Calculated properties

[an estimate of Ce³⁺'s light (r²SCAN+U ΔSCF and a learned potential's force constants, scaled to measurement)] La3AcO4Cl4 (Pmm2): estimated Ce³⁺ 5d→4f emission energy = 3.19 eV
[an estimate of Ce³⁺'s light (PBEsol ΔSCF and a learned potential's force constants, scaled to measurement)] C2GdKO6 (R-3): estimated Ce³⁺ 5d→4f emission energy = 3.49 eV
[an estimate of Ce³⁺'s light (PBEsol ΔSCF and a learned potential's force constants, scaled to measurement)] ClSSr (Immm): estimated Ce³⁺ 5d→4f emission energy = 2.62 eV